Computed values

With PBEsol, we obtain for Y2Ga2AlSb5 (space group R3m) a theoretical band gap of 0.4 eV.
Calculations on Ca2Rh4AuSb3 (space group P-4m2) with r2SCAN yield a plasma frequency of 3.63 eV, a rms Fermi velocity of 4.28 ×10⁵ m/s, a resistivity times mean free path of 17.0 ×10⁻¹⁶ Ω m², a lowest plasma frequency of 3.19 eV, a highest plasma frequency of 3.84 eV and a resistivity times mean free path along best axis of 15.2 ×10⁻¹⁶ Ω m².
With r2SCAN+rVV10, we obtain for FeGeOSe (space group Pca2_1) a formation energy of -0.7 eV/atom.
Calculations on NiCu4Ge (space group P4/nmm) with r2SCAN yield a density of 9.07 g/cm³, an energy above competing phases of 42 meV/atom, a cohesive energy of 4.06 eV/atom and a states at Fermi level of 0.43 per eV per atom.
With r2SCAN-L, we obtain for D022 TaPd3 (space group I4/mmm) a formation energy of -0.4 eV/atom. In the lab, TaPd3 (I4/mmm) shows a formation enthalpy of -144.4 kJ/mol (direct synthesis calorimetry at 1473 K).
With PBEsol, we obtain for Sr2RuGaN (space group P4/mmm) (remark: without LO-TO splitting) a highest zone-center phonon frequency of 692 cm-1.
With HSE06+BSE, we obtain for ScTlGeI6 (space group P312) a binding energy of the lowest direct exciton of 0.601 eV and an energy of the lowest bright exciton of 2.493 eV.
Calculations on K2Pb2S3 (space group C2/m) with r2SCAN yield a volume of 33 Å³/atom.
Calculations on C15H9BF2O3 (space group P-1) with r2SCAN+rVV10 yield a bulk over shear modulus of 2.27, a longitudinal sound speed of 3.57 km/s, a transverse sound speed of 1.88 km/s, a mean sound speed of 2.10 km/s, a Debye temperature of 293 K and a minimum lattice thermal conductivity of 0.90 W/(m K).
With HISS, we obtain for Si2GeP4 (space group Imma) a theoretical band gap of 0.0 eV.
Calculations on holes in MgCd2Se2S (space group Cmc2_1) with HSE06+SOC yield a Seebeck coefficient at 600 K (doping 1e+18 per cm³) of 651 μV/K, a Seebeck coefficient at 600 K (doping 1e+19 per cm³) of 453 μV/K, a Seebeck coefficient at 600 K (doping 1e+20 per cm³) of 261 μV/K and a Seebeck coefficient at 600 K (doping 1e+21 per cm³) of 104 μV/K.
Calculations on LiMgPtSn (space group F-43m) with r2SCAN yield a colour CIELAB (L*) of 50, a colour CIELAB (a*) of 40, a colour CIELAB (b*) of -27 and a colour CIELAB (C*) of 48.
With r2SCAN and HSE06, we obtain for Y4MnS7 (space group Cm) an electronic permittivity of 6.26, an ionic permittivity of 23.4, a refractive index of 2.50, a birefringence of 0.077, a reflectance below the gap of 0.184 and an electronic polarisability of 40.2 Å³ per formula unit.
Calculations on FeCo14Ir (space group Amm2) with r2SCAN yield a states at Fermi level with spin-orbit coupling of 0.66 per eV per atom and a cohesive energy with spin-orbit coupling of 4.72 eV/atom.
Calculations on recoil-free γ-ray resonance absorption by iridium-193 in SrIr2GeAs (space group I4mm) with r2SCAN yield an isomer shift against Ir metal (Ir) of -0.80 mm/s.
Calculations on Rb2CeNb2O7 (space group Cmcm) with r2SCAN+U yield a nearest neighbours (Nb–O) of 1.84 Å, a nearest neighbours (Ce–O) of 2.48 Å and a nearest neighbours (Rb–O) of 2.81 Å.